First-principles data

According to DFT (r2SCAN), GaSb (100) contacted by RhSn2 has an interfacial energy of 0.55 J m-2. According to hybrid DFT (HSE06), the point defect V_Hg in HgZn2S3 (mercury zinc sulfide) (Fdd2, no. 43) has a (+2/0) charge transition level above the VBM of 0.49 eV, a (+2/0) charge transition level below the CBM of 1.61 eV, a (0/-2) charge transition level above the VBM of 0.86 eV and a (0/-2) charge transition level below the CBM of 1.25 eV. At the DFT (r2SCAN) level, PtSc6As2Se3 (C2/m, no. 12) shows a Fermi-level DOS projected onto Sc 3d orbitals (per eV per Sc atom) of 0.82, a Fermi-level DOS projected onto Pt 5d orbitals (per eV per Pt atom) of 0.10, a Fermi-level DOS projected onto As 4s orbitals (per eV per As atom) of 0.003, a Fermi-level DOS projected onto As 4p orbitals (per eV per As atom) of 0.058 and a Fermi-level DOS projected onto Se 4p orbitals (per eV per Se atom) of 0.072. At the DFT (r2SCAN) level, Ag3GaSiO5 (P4/n) shows an average volume per atom of 13.3 Å3/atom. At the MACE-MPA-0 (machine-learned potential) level, lithium chromite (Cmcm, no. 63) (remark: doubtful) shows an average volume per atom of 9.3 Å3/atom. As measured, LiCrO2 (R-3m) has a volume of 8.76 Å³/atom (diffraction). According to hybrid DFT (HSE06), BeGeN2 (Pna21) has a calculated direct band gap of 5.10 eV, a mass per unit volume of 4.99 g/cm^3 and an E_compound − E_competing phases of -150 meV per atom. As measured, BeGeN2 (Pmc21) has a band gap of 4.9 eV (powder, diffuse reflectance). According to r2SCAN shifted to the HSE06 gap, burpalite (ZrCaNa2Si2O7F2) has a refractive index extrapolated to infinite wavelength of 1.62, an ε∞ of 2.63, an index of refraction at 589 nm of 1.64, an optical anisotropy Δn in the long-wavelength limit of 0.007, a birefringence value (Δn) at λ = 589 nm of 0.008 and an Abbe value of 58. At the DFT (r2SCAN) level, Z-phase CrNbN shows an average volume per atom of 11.1 Å3/atom. Experimentally, it has a volume of 11.36 Å³/atom (diffraction). According to DFT (r2SCAN), Sn3As2S6 (P-3) has a c33 of 53.50 GPa, a c44 of 20.71 GPa, a polycrystalline Poisson's ratio ν (Hill average) of 0.331, a longitudinal wave speed cL in a polycrystal of 3.482 km s⁻¹, a shear sound speed (polycrystalline) of 1.752 km s⁻¹ and a Debye temperature from elastic constants of 198.4 K. At the DFT (r2SCAN) level, the point defect V_Ta[0] in AgTaS3 (silver tantalum sulfide) (Cmcm, no. 63) (Ta-rich) shows an unrelaxed defect formation energy of 8.20 eV and a ΔM_tot of 0.0 Bohr magnetons. At the hybrid DFT (HSE06) level, a (10-11) slab of Ti-Pd-Sn compound Ti2Pd2Sn (R-3m, no. 166) (3.7 Å film) shows a net magnetization of 0.46 μ_B/atom. At the DFT (r2SCAN) level, the Sr-Zn-Al compound Sr2Zn5Al (Cmcm, no. 63) shows an average volume per atom of 21.9 Å3/atom. At the DFT (r2SCAN) level, K2PtSe2 (potassium platinum selenide) (C2/m, no. 12) (remark: doubtful) shows a conduction-band effective mass of 0.52 m₀. According to DFT (r2SCAN), CsCl-type CdSm has an imaginary part of the interband dielectric function at 0.5 eV of 25, an imaginary part of the interband dielectric function at 0.75 eV of 22, an imaginary part of the interband dielectric function at 1 eV of 24, an imaginary part of the interband dielectric function at 1.25 eV of 27, an imaginary part of the interband dielectric function at 1.5 eV of 19 and an imaginary part of the interband dielectric function at 2 eV of 16. At the DFT (r2SCAN) level, the Ca-Hf-Zn compound CaHfZn17 (R3m, no. 160) shows a Fermi-level DOS projected onto Ca 3d orbitals (per eV per Ca atom) of 0.56, a Fermi-level DOS projected onto Hf 5d orbitals (per eV per Hf atom) of 0.82 and a Fermi-level DOS projected onto Zn 3d orbitals (per eV per Zn atom) of 0.006. At the r2SCAN+rVV10 level, MgBeTe2 (magnesium beryllium telluride) (I-42d, no. 122) shows a mass per unit volume of 4.37 g/cm^3, an E_compound − E_competing phases of 38 meV per atom and an atomization energy per atom of 3.38 eV atom⁻¹. At the DFT (r2SCAN) level, Cu2HgSiSeTe3 (Cm) shows a minimum first-shell distance around Cu of 2.428 angstrom and a maximum first-shell bond length around copper of 2.584 angstrom. According to DFT-PBEsol, the Zr-Ti-Co compound ZrTi4Co (P4/mmm, no. 123) has a calculated bandgap energy of 0.00 eV. According to DFT-PBEsol, CsRb2ReO4 (cesium rubidium rhenium oxide) (I-42m, no. 121) (remark: doubtful) has a hole effective mass (harmonic mean over directions) of 2.692 m₀. At the HSE06+D3 level, C4H12Br4FeP (F-43m) shows a largest local magnetic moment (spin contribution) of 3.950 Bohr magnetons. At the HSE06+D3(BJ) level, an atomically thin sheet of NbW2MoS8 (niobium tungsten molybdenum sulfide) (Pm, no. 6) (2 layers) shows a N(E) within ~0.2 eV of EF of 0.197 states/eV per atom. According to r2SCAN+rVV10, W3Te4 (tungsten telluride) (R-3, no. 148) has a plasma frequency ωp of 1.11 eV, a square root of the mean-square Fermi velocity of 2.05 ×10⁵ m/s, a λ × ρ0 of 90.1 ×10⁻¹⁶ Ω m², a smallest principal plasma frequency of 0.84 eV, a maximum plasma energy ħω_p of 1.22 eV and a best-axis ρλ of 79.8 ×10⁻¹⁶ Ω m². At the DFT (r2SCAN) level, CaSe2O5 (C2/c) (remark: has imaginary modes) shows a largest imaginary phonon frequency of -60 cm^-1, a frequency of the highest phonon mode of 931 cm^-1 and a frequency of the highest longitudinal optical (LO) mode at the Γ point of 931 cm^-1. According to r2SCAN with HSE06's shift, amorphous Al53B26Na12Si9 oxide (remark: a learned potential made the glass) has a calculated optical band gap (Tauc) of 6.173 eV and an index of refraction at 633 nm of 1.568. According to PET-MAD-S 1.6 (machine-learned potential), Ba2SrIn2As4 (barium strontium indium arsenide) (C2/m, no. 12) has a formation enthalpy of -1.07 eV atom⁻¹. According to r2SCAN+U+rVV10, Mn2PdCl8 (manganese palladium chloride) (C2/m, no. 12) has a net magnetization of 0.00 μ_B/atom. According to r2SCAN with spin–orbit coupling, C22H28I2N4O2PtS2 (P-1, no. 2) has a spin-splitting energy ΔE (VB) of 0.00 meV, an α (VB spin splitting) of 0.00 eV Å, a spin-orbit-induced spin splitting in the conduction band of 0.00 meV and a spin-splitting coefficient α for conduction electrons of 0.00 eV Å. At the DFT (r2SCAN) level, CsEuF3 (cesium europium fluoride) (Pm-3m, no. 221) shows an onset of interband transitions of 1.87 eV, a solar absorptance αs (opaque) of 93 %, a daylight transmittance of a 10 nm film of 85 % and a mean imaginary part of the interband dielectric function from 800 to 2500 nm of 0.08. According to r2SCAN+rVV10 shifted to the HSE06 gap, K5USe5 (C2/m) has a refractive index extrapolated to infinite wavelength of 2.14, an ε∞ of 4.56, an index of refraction at 589 nm of 2.62, an optical anisotropy Δn in the long-wavelength limit of 0.052, a birefringence value (Δn) at λ = 589 nm of 0.493 and a direct-transition absorption onset at α = 1 × 10⁴ cm⁻¹ of 2.06 eV. According to r2SCAN+rVV10, Ga4BiAs3 (gallium bismuth arsenide) (P-43m, no. 215) has a K0 of 64 GPa. According to r2SCAN with spin–orbit coupling, the Li-Pr-Bi compound Li3PrBi2 (P-3m1, no. 164) (remark: The undoped crystal's own electrons and holes change the coefficient by 10 μV/K or more up to 10²⁰ per cm³ at 300 K, up to 10²⁰ at 600 K and up to 10²⁰ at 900 K, and the second set's often at heavier doping and lower temperature too. Those values, of which some even have their sign reversed, hang on the overlap, and on giving electrons and holes the same relaxation time. r2SCAN can close a real gap. In the DFT code and without spin-orbit coupling, HSE06 gives these bands no gap) has an intrinsic Saa(300 K) of -20 μV K⁻¹, an intrinsic Saa(600 K) of -36 μV K⁻¹, an intrinsic Saa(900 K) of -43 μV K⁻¹, a thermoelectric power of the undoped crystal parallel to the c axis at 300 K of 3 μV K⁻¹, a thermoelectric power of the undoped crystal parallel to the c axis at 600 K of 13 μV K⁻¹ and a thermoelectric power of the undoped crystal parallel to the c axis at 900 K of 28 μV K⁻¹. According to DFT (r2SCAN), Nb3Se2 (I4/mmm) has a ρ(300 K) of 28.0 micro-ohm cm.